Calculations on H in an interstitial position (H_i) in NaZnP (P4/nmm, No. 129) with r2SCAN with HSE06 band edges yield a zero-phonon line (ZPL) for electron capture at q = 0 of 1.17 eV and a dFC (electron capture, initial charge state 0) of 1.29 eV.

Calculations on N in an interstitial position (N_i) in monoclinic gallium sesquioxide with r2SCAN with HSE06 band edges (remark: further charges may be stable) yield a 0–0 transition energy for hole capture starting from charge state 0 of 2.13 eV, an average vibrational quantum for hole capture by a center of charge 0 of 72 meV, a S (Huang–Rhys, lower bound) for h⁺ capture at q = 0 of 15.9, a crossing-point barrier for nonradiative multiphonon hole capture by the center in charge state 0 of 0.22 eV, a luminescence band maximum for radiative capture of a hole by the defect with charge 0 of 0.99 eV and a PL FWHM (300 K, hole capture, initial charge 0) of 0.72 eV.

With r2SCAN+rVV10, we obtain for the 119Sn Mössbauer spectrum of BaSnS2 (P21/c) an isomeric shift of Sn referred to CaSnO3 or SnO2 of 2.86 mm/s, a ΔEQ(Sn) of 1.57 mm/s, a Vzz at the Sn nucleus of -18.6 ×10²¹ V/m² and an electric field gradient asymmetry η at the tin nucleus of 0.32.

Calculations on Fe6GaAl (P4/mmm, No. 123) with HSE06 hybrid DFT (remark: doubtful: it relaxed to a cell whose proportions differ from the given one's by over 8%) yield an electronic density of states near the Fermi level (within about 0.2 eV) of 0.328 states/eV per atom, a spin polarization near the Fermi level of -33.66 % and a largest on-site spin moment of 3.066 μB.

With vdW-DF3-opt2, we obtain for InS (P63/mmc) an exfoliation energy of 17.3 meV/Å², a depth of the highest occupied state below the vacuum level in an isolated layer of 6.609 eV, an areal magnetization of an isolated monolayer of 0 μB per nm², a computed monolayer Eg,dir − Eg of 0.10 eV and a computed bulk-to-monolayer band-gap widening of 1.12 eV.

Calculations on AlIrO4 (Cmmm, No. 65) with HSE06 hybrid DFT yield a computed minimum vertical gap between the valence and conduction bands of 1.11 eV.

Calculations on n-type carriers in Ba3AsN (P6_3/mmc, No. 194) with HSE06 + spin-orbit coupling yield a highest power factor normalised by the relaxation time at 300 K of 6.1 ×10¹⁰ W/(m K² s), a highest power factor normalised by the relaxation time at 600 K of 23 ×10¹⁰ W/(m K² s) and a highest power factor normalised by the relaxation time at 900 K of 46 ×10¹⁰ W/(m K² s).

With MS0, we obtain for Mg2CdZnS4 (R3m) a me* of 0.23 m_0.

With r2SCAN meta-GGA, we obtain for BaCuSi2P3 (P21/m) a ν of the strongest IR band of 474 cm^-1, an intensity of the strongest IR band of 871 km/mol, a sum of infrared (IR) band intensities of 2588 km/mol and an ωLO,max of 503 cm^-1.

Calculations on Mg4VO5 (I4/m, No. 87) with r2SCAN+DMFT at 600 K with no U on the anions, paramagnetic, at long wavelengths yield a long-wavelength refractive index from DMFT of 1.79.

With r2SCAN meta-GGA, we obtain for full-Heusler Fe2TiSi(111) (outermost layer Fe, subsurface Si, from the bulk band edges) an E_vac − E_CBM of 3.19 eV.

With r2SCAN meta-GGA, we obtain for Cu3PSe3S (Cm) (at 300 K) a median MFP of heat-carrying phonons of 110 nm, a κ-weighted median phonon speed of 2.4 km/s and a median relaxation time of heat-carrying phonons of 38 ps.

Calculations on Mn4CN (P4122) with r2SCAN+rVV10 yield a volumetric mass density of 6.10 g/cm^3, an energy above the convex hull of competing phases of 101 meV atom⁻¹, a cohesive energy of 4.61 eV atom⁻¹ and a total density of states (TDOS) at EF of 0.40 per eV per atom.

With r2SCAN meta-GGA, we obtain for YFe6Ga6 (Immm, No. 71) an average second-order on-site IFC of Y atoms of 144 N/m, an average second-order on-site IFC of Fe atoms of 168 N/m and an average second-order on-site IFC of Ga atoms of 111 N/m.

With r2SCAN+rVV10, we obtain for CsNpSe2 (P63/mmc) a saturation magnetization of 0.34 T.

With r2SCAN meta-GGA, we obtain for BiCu2O2(AsO4) (Pnma, No. 62) a u_rms(Bi) along a at 298 K of 0.081 Å, an RMS atomic displacement (Bi, b axis, 298 K) of 0.088 Å, a Bi c-axis RMS displacement at 298 K of 0.083 Å, a u_rms(Cu) along a at 298 K of 0.089 Å, an RMS atomic displacement (Cu, b axis, 298 K) of 0.071 Å and a Cu c-axis RMS displacement at 298 K of 0.093 Å.

Calculations on p-type carriers in chalcopyrite GaAlN2 with r2SCAN + spin-orbit coupling yield a highest power factor normalised by the relaxation time at 300 K of 30 ×10¹⁰ W/(m K² s), a highest power factor normalised by the relaxation time at 600 K of 77 ×10¹⁰ W/(m K² s) and a highest power factor normalised by the relaxation time at 900 K of 120 ×10¹⁰ W/(m K² s).

Calculations on In2Sc2AlN5 (R3m, No. 160) (in the Y2Sc2AlN5 lattice) with PET-OMat-S (machine-learned potential) (remark: without LO-TO splitting) yield an ω_max(Γ) of 603 cm^-1.

Calculations on Y2MnS4 (Cmc21) with r2SCAN meta-GGA (remark: not the ground state) yield a unit-cell edge length a of 3.788 Å, a b lattice parameter of 12.41 Å and a length of lattice vector c of 12.84 Å.

With r2SCAN meta-GGA, we obtain for Mg3MnPt4 (Pmma) a N(EF) with SOC of 0.21 per eV per atom and a binding energy per atom relative to free atoms (SOC included) of 4.41 eV atom⁻¹.

With r2SCAN+rVV10 with HSE06 band edges, we obtain for the Cs2TeBr6(111) (Fm-3m)/Bi2Te2Se(0001) (R-3m) interface a valence band offset Ev(Cs2TeBr6) − Ev(Bi2Te2Se) of -0.97 eV.

Calculations on Zr4TiIn (P4/mmm, No. 123) with GGA-PBEsol yield a formation energy of -0.10 eV atom⁻¹.

Calculations on HgGe4Te5 (P3m1) with a fit to the RPA's screening (on r2SCAN's bands) yield a screening wave vector of 1.18 Å⁻¹.

With r2SCAN meta-GGA, we obtain for YAgO (Cmce, No. 64) an unscreened free-electron (Drude) plasma energy of 4.31 eV, a lowest bare plasma energy over all polarisations of 1.77 eV, an energy of the lowest plasmon mode of 12.89 eV, a −ε′/ε″ (633 nm) of 0.11 and a percentage of solar radiation absorbed by an opaque slab of 47 %.

With r2SCAN with HSE06 band edges, we obtain for antisite Mo on the Bi sublattice (Mo_Bi) in Bi14Mo5O36 (C2, No. 5) (4c site (0.24, 0.0, 0.81)) (remark: further charges may be stable) a 0–0 transition energy for hole capture starting from charge state +2 of 2.40 eV, a lattice reorganization energy λ (h⁺ capture, initial q = +2) of 0.69 eV, an average vibrational quantum for hole capture by a center of charge +2 of 76 meV, a crossing-point barrier for nonradiative multiphonon hole capture by the center in charge state +2 of 1.05 eV, a luminescence band maximum for radiative capture of a hole by the defect with charge +2 of 1.71 eV and a PL FWHM (300 K, hole capture, initial charge +2) of 0.57 eV.

Calculations on NbPdPt (Pmmm, No. 47) with r2SCAN meta-GGA yield an average Bader volume of Nb of 12.9 Å^3, an average Bader volume of Pd of 15.9 Å^3 and an average Bader volume of Pt of 18.3 Å^3.

With SevenNet-l3i5+D3(BJ) (machine-learned potential), we obtain for rhombohedral dibismuth tritelluride (under uniaxial strain of +3% in the [11-20] direction) an average volume per atom of 33.8 Å³/atom. In experiments on unstrained Bi2Te3 (R-3m), the volume is 33.87 Å³/atom (diffraction).

With r2SCAN meta-GGA, we obtain for BaAu4Zn6 (P-6m2, No. 187) a formation energy of -0.36 eV atom⁻¹.

Calculations on Ca2TiO4(010) (Pnma, No. 62) (outermost layer half a plane of Ca, subsurface O) with r2SCAN meta-GGA yield a surface formation energy of 1.06 J/m2.

Calculations on CaLaRh (R-3m) with r2SCAN+rVV10 yield a shear modulus μ of 10.5 GPa, an E-modulus of 28.1 GPa, a Poisson's ratio of 0.34, a volumetric mass density of 4.99 g/cm^3, a B of 26.5 GPa and an elastic anisotropy index Aᵁ of 0.93.

With r2SCAN meta-GGA, we obtain for Ti40Co31Zr16B13 metallic glass (remark: a learned potential made the glass) a gravimetric density of 6.222 g/cm^3 and an energy of formation of -0.188 eV atom⁻¹.

Calculations on YNi5Zn7 (Imm2, No. 44) with r2SCAN meta-GGA yield a DOS(EF) of 0.45 per eV per atom.